cubic ordered Mg₀.₅Zn₀.₅Ir (Fm3̄m); r2SCAN; density: 14.00 g/cm³; cohesive energy: 4.58 eV/atom; states at Fermi level: 0.81 per eV per atom
Li2NiRu3Si2 (R-3m); r2SCAN (remark: the magnetic order is undecided); net moment: 0.12 μB per atom
rhombohedral ordered Hf₀.₂Zr₀.₄Ti₀.₄N (R3̄m), -1.6% biaxial strain in the (0001) plane; PBEsol; calculated band gap: 0.00 eV
beta-copper(I) chloride; PBE (remark: doubtful: it includes the strain energy of another functional's geometry); energy of formation: -0.39 eV per atom [lab value: CuCl (zincblende, F-43m): formation enthalpy = -134.7 kJ/mol, or -0.698 eV/atom (298 K)]
trigonal TiSiC₂ (P3m1), -1% biaxial strain in the (0001) plane; PBEsol (remark: doubtful); static permittivity: 19.8
γ-iron orthosilicate (Fd3̄m); PBE; largest atomic moment: 3.42 μB; magnetisation: 1.33 T; size of the spin polarisation at Fermi level: 100 %; lead of parallel spins over the best other order: 73 meV per magnetic atom [lab value: Fe2SiO4 (Pnma): ordered moment = 4.41 μB (single crystal, for Fe, single-crystal neutron diffraction)]
tetragonal Be₄Ru₄LaCa (P4/mmm); r2SCAN+rVV10; density: 6.50 g/cm³; cohesive energy: 4.91 eV/atom; states at Fermi level: 0.62 per eV per atom
GeSb2SeTe3 (R3m), sheet, 1 layer; vdW-DF-cx; cleavage energy: 0.44 J/m²
BaGa2Te4 (Cccm); r2SCAN+rVV10; hole mass in the heaviest direction: 0.96 mₑ; holes' distance to the next band at their edge: 0.00 eV; electrons' least distance to the next band, among the states near their edge: 1.34 eV; holes' least distance to the next band, among the states near their edge: 0.00 eV
indium phosphide, (110) film, about 8 Å thick, with Y for the outermost In; PBEsol; electron affinity: 3.94 eV
orthorhombic LiOsO₄H₂ (Fdd2); a study of an altermagnet's splitting in HSE06 (with r2SCAN's k-mesh correction); mean altermagnetic splitting in HSE06: 0.082 eV
tetragonal InSc₂N₃ (I4/mmm), +0.75% biaxial strain in the (001) plane; r2SCAN+rVV10; mean electron mass: 0.34 electron masses
tetragonal MnThAsN (P4/nmm); r2SCAN; density: 8.20 g/cm³; cohesive energy: 5.64 eV/atom
KZn4Sb3 (P-6m2); PBE; volume: 27.7 Å³ per atom
tetragonal RuSbO₄ (I4₁md); r2SCAN; density: 7.04 g/cm³; cohesive energy: 4.72 eV/atom
K3Cd2ZnSb3 (P-62m); r2SCAN+rVV10; density: 4.37 g/cm³; energy above competing phases: 31 meV/atom; cohesive energy: 2.20 eV/atom
monoclinic Fe₂Mn₇O₁₀ (P2); r2SCAN+U; density: 4.21 g/cm³
Cs3Pt2Ge2Br (F-43m); r2SCAN+rVV10; volume: 50.7 Å³ per atom
rock salt calcium telluride, at 2 GPa; LDA; volume: 29.0 Å³ per atom [lab value: CaTe (Fm-3m) at ambient pressure: volume = 31.93 Å³/atom (diffraction)]
rock-salt CaSe (Fm-3m), at 6 GPa; HSE06; calculated band gap: 2.72 eV [lab value: CaSe (NaCl structure, Fm-3m) at ambient pressure: band gap = 3.85 eV (2 K, indirect, X-Gamma)]
GaAs with Mg impurities at 10^16.2 cm⁻³, grown at 900 °C under conditions corresponding to 0 on a scale from anion-poor (0) to anion-rich (1); r2SCAN; acceptor level: 0.0208 eV; supersaturation: -0.926 eV
monoclinic SnI₂F₂ (C2/m); r2SCAN+rVV10; energy of formation: -1.56 eV per atom
graphite (C) (P63/mmc), sheet, 1 layer; vdW-DF2; cleavage energy: 0.41 J/m²
BaPd (Cmcm); r2SCAN; density: 6.61 g/cm³; energy above competing phases: 9 meV/atom; cohesive energy: 3.65 eV/atom; states at Fermi level: 0.14 per eV per atom
cubic WTa (Pm3̄m); PBEsol; resistivity at 300 K: 5.8 μΩ cm
CdInAsS (R3m); r2SCAN; volume: 27.1 Å³ per atom
cubic ZnPd₂Hf (Fm3̄m); r2SCAN; density: 11.84 g/cm³; cohesive energy: 4.69 eV/atom; states at Fermi level: 0.49 per eV per atom
CaRhPdGe2 (I-4m2); r2SCAN; density: 7.21 g/cm³; energy above competing phases: 31 meV/atom; cohesive energy: 4.64 eV/atom; states at Fermi level: 0.53 per eV per atom
tetragonal Nb₂TaTiC₄ (I4̄m2); r2SCAN; lowest optical phonon at the zone centre (negative if imaginary): 148.7 cm⁻¹
rock-salt MgS (Fm-3m); PBEsol; volume: 17.4 Å³ per atom [lab value: volume = 17.61 Å³/atom (diffraction)]
PdS (P42/mmc), on the lattice of PtS; r2SCAN; mean distance to the nearest neighbour: 2.322 Å; mean distance from the Pd site to its 4 nearest neighbours: 2.322 Å
monoclinic WOBr₂Cl₂ (C2/m); r2SCAN+D4; volume: 24.9 Å³ per atom